DFT results

| compound | symmetry | case | experiment | method | remark | result |
|---|---|---|---|---|---|---|
| SrCoAsF | P4/nmm | - | - | r²SCAN | - | volume per atom 17.3 A^3/atom |
| rhombohedral Ca₂ILiO₆ | R3̄ | - | - | r²SCAN | - | mass per unit volume 4.43 g/cm^3; E_hull (compound itself excluded from the hull) 22 meV/atom; atomisation energy per atom 4.40 eV atom⁻¹ |
| rock-salt InN | - | - | InN (P63mc): volume 15.39 Å³/atom (diffraction) | revTPSS | - | volume per atom 12.8 A^3/atom |
| cubic CsSnBr3 | Pm-3m | - | - | r2SCAN+rVV10 | - | net magnetic moment μ 0.00 μB per atom |
| tetragonal Cl₂CsLi | P4/nmm | - | - | r2SCAN+rVV10 | - | lowest zone-center optical phonon frequency 34 cm^-1; maximum zone-center phonon frequency with LO-TO splitting 416 cm^-1; average frequency ω_avg of the polar lattice vibrations 111 cm^-1 |
| Heusler Co₂NbSn | - | double counting: fixed, kelvin: 600 | - | PBEsol+DMFT at 600 K with a fixed double counting, paramagnetic | - | DMFT-calculated electronic gap of the paramagnet 0.0 eV; mass renormalisation factor within DMFT 1.9; γ per formula unit (DMFT) 30.7 mJ/(mol K²); maximum persistent local magnetic moment along one axis in the paramagnetic state (DMFT) 0.6 Bohr magnetons; largest equal-time local moment ⟨m_z²⟩^(1/2) from dynamical mean-field theory (DMFT) 1.70 Bohr magnetons |
| inverse spinel Mn₂NiO₄ | Imma | - | - | r²SCAN | - | mass per unit volume 5.30 g/cm^3; E_hull (compound itself excluded from the hull) 14 meV/atom; atomisation energy per atom 5.04 eV atom⁻¹ |
| trigonal C₂SiTi | P3m1 | +2% uniaxial strain along [0001] | - | LDA | - | direction-averaged hole mass mh (harmonic mean) 0.319 m_e; strain energy 1.482 meV/atom; tension-positive uniaxial stress 2.330 GPa |
| tetragonal Al₂IrRh | P4/mmm | - | - | phonons alone in r2SCAN, at 300 K | - | electron λ_mfp(300 K) 61.8 nm |
| monoclinic GeMg₂S₈SiZn₂ | C2/m | - | - | MACE-MPA-0 (machine-learned potential) | - | shear modulus (VRH average) 23.55 GPa; modulus of elasticity (Hill average) 63.78 GPa; Γ-point frequency of the computational cell's topmost phonon branch 381.5 cm^-1; enthalpy of mixing ΔH_mix from the Imma end members MgZnGeS₄ and MgZnSiS₄ 1.247 meV/atom; Poisson's ratio (Voigt–Reuss–Hill average) 0.354; longitudinal sound speed in the polycrystalline material 5.645 km/s |
| KFe2F6 | P-31m | - | - | r2SCAN+rVV10 | - | mass per unit volume 3.20 g/cm^3; atomisation energy per atom 4.47 eV atom⁻¹; DOS(EF) 0.74 per eV per atom |
| monoclinic ZnH₂C₄O₆ | C2 | - | - | r²SCAN | - | ΔEf -1.03 eV atom⁻¹ |
| orthorhombic TaTiW₂ | Pmmm | - | - | PBEsol | - | bulk modulus 236 GPa |
| tetragonal AsO₈PY₂ | I4̄m2 | - | - | PBEsol | - | ΔEf -2.81 eV atom⁻¹ |
| 2H-WSSe | P63mc | sheet, 2 layers | - | r2SCAN+D3(BJ) | - | cleavage energy 0.52 J/m2 |
| cubic NV (110) surface | F4̄3m | 10.8 Å film | bulk NV (NaCl type, Fm-3m): band gap 0 eV (a metal, no gap) | PBE | - | calculated band-gap energy 0.00 eV |
| ThRuSn | Pnma | - | - | r²SCAN | - | vF 2.79 10⁵ m/s |
| Na2OsTaO6 | P21/c | - | - | r²SCAN | - | mass per unit volume 7.49 g/cm^3; E_hull (compound itself excluded from the hull) 2 meV/atom; atomisation energy per atom 5.69 eV atom⁻¹ |
| β-CN₂Sr | R3̄m | -1.6% biaxial strain in the (0001) plane | - | PBEsol | - | electron band mass 0.58 m_e |
| orthorhombic BMo₃ | Cmcm | - | - | r²SCAN | - | volume per atom 13.1 A^3/atom |
| 4H-SiC, doped with 10^19.4 cm⁻³ Ga, grown at 2200 °C with anion share 1 | - | - | - | VASP (PBEsol with hybrid band edges) | - | common logarithm of the number of holes per cubic centimeter 15.86; chemical-potential supersaturation -0.0546 eV |
| rhombohedral AgBr₃Cd | R3c | element: Ag | - | r²SCAN | - | frequency of the softest of the zone-centre optic and cell-doubling modes calculated with r2SCAN 25 cm^-1 |
| tetragonal Cl₆Cs₂MnNa | P4₂/mnm | - | - | PBE | - | mass per unit volume 3.14 g/cm^3; E_hull (compound itself excluded from the hull) 16 meV/atom; atomisation energy per atom 3.13 eV atom⁻¹ |
| orthorhombic MoO₃ | Pmc2₁ | - | MoO3 (orthorhombic alpha-MoO3, Pnma): smallest direct gap 3.2 eV (nanostructure, diffuse reflectance spectroscopy) | r²SCAN | - | calculated minimum vertical gap between the valence and conduction bands 2.21 eV |
| ZrO(CN2) | Imm2 | - | - | rev-vdW-DF2 | - | net magnetic moment μ 0.00 μB per atom |
| triclinic Cl₃LiSc | P1̄ | - | - | r²SCAN | - | ΔEf -2.10 eV atom⁻¹ |
| orthorhombic Cl₂CsI₅Sb₂ | Fmm2 | - | - | r2SCAN+rVV10 | - | mass per unit volume 4.37 g/cm^3; E_hull (compound itself excluded from the hull) 86 meV/atom; atomisation energy per atom 2.43 eV atom⁻¹ |
| Ga3Al2Sb5 | Imm2 | - | - | PET-OMAD-S (machine-learned potential) | - | volume per atom 28.8 A^3/atom |
| BAs:Be (N_Be = 10^19 cm⁻³, T_growth = 880 °C, anion share = 1) | - | - | - | VASP (PBEsol with hybrid band edges) | in holes, at the solubility limit | common logarithm of the doping limit per cubic centimetre 19.17 |
| tetragonal Al₃W₂ | I4/mmm | - | - | PET-OMat-S (machine-learned potential) | - | C44 89.50 GPa; Poisson's ratio (Voigt–Reuss–Hill average) 0.326 |
| CdTa2O6 | C2/m | - | - | PBEsol | - | εs 14.8 |
| orthorhombic GeRhY | Pnma | - | - | r²SCAN | - | mass per unit volume 7.83 g/cm^3; E_hull (compound itself excluded from the hull) -31 meV/atom; atomisation energy per atom 5.53 eV atom⁻¹; DOS(EF) 0.40 per eV per atom |